Simulation summary

Compound & Symmetry & Case & experimental value & Theory & Remark & Volume [Å³ per atom] \\
\hline
half-Heusler LiAlSn & - & - & - & MS2 & - & 21.8 \\
A15 V3Ga & Pm-3n & - & - & r²SCAN & - & 14.0 \\
Magnéli phase Ti$_6$O$_{11}$ & - & - & volume 10.52 Å³/atom (diffraction) & r²SCAN+U & - & 10.6 \\
CaB3O3(OH)5·4H2O & P21/c & - & - & vdW-DF-cx & it relaxed far from the starting structure & 8.2 \\
triclinic KNa$_2$TiCl$_6$ & P1, #1 & - & - & r²SCAN+U+rVV10 & - & 25.6 \\
orthorhombic PbAc$_3$Te$_2$ & Immm, #71 & - & - & r²SCAN+rVV10 & - & 38.6 \\
orthorhombic Nb$_2$PdSi$_2$ & Immm, #71 & - & - & PET-OMAD-S (machine-learned potential) & - & 15.0 \\
cubic Sc$_2$RuCo & Fm$\bar{3}$m, #225 & - & - & WC & - & 15.3 \\
zinc-blende InP & F-43m & -0.75% biaxial strain in the (110) plane & unstrained InP (F-43m): volume 25.41 Å³/atom (diffraction) & r²SCAN & - & 25.5 \\
orthorhombic ZnUO$_4$ & Cmmm, #65 & - & - & r²SCAN & - & 12.5 \\
hexagonal La$_4$VOSe$_6$ & P6$_3$mc, #186 & - & - & r²SCAN & - & 24.5 \\
rhombohedral VNb$_5$N$_6$ & R32, #155 & - & - & r²SCAN & - & 10.5 \\
monoclinic Y$_6$SiAs$_2$Se$_3$ & C2/m, #12 & - & - & r²SCAN & - & 24.5 \\
triclinic Pr$_2$Mo$_4$O$_{15}$ & P$\bar{1}$, #2 & - & - & r²SCAN & - & 15.6 \\
monoclinic Ca$_2$PbBr$_6$ & C2/m, #12 & +1.2% biaxial strain in the (001) plane & - & r²SCAN+D3(BJ) & - & 34.0 \\
RbTl2NbSe4 & I-42m & - & - & r²SCAN+rVV10 & - & 31.8 \\